DFT results

Task: estimate the r2SCAN result for SnGa$_{5}$Mg$_{7}$ [Imm2, #44].
Answer: maximum ρλ over the transport axes 20.2 ×10⁻¹⁶ Ω m²

Task: estimate the HISS result for SnZnSb$_{2}$ [I$\bar{4}$2d, #122] (-2% [110] uniaxial strain).
Answer: theoretical band gap 0.8 eV
In the lab, unstrained SnZnSb2 (I-42d) shows a band gap of 0.4 eV.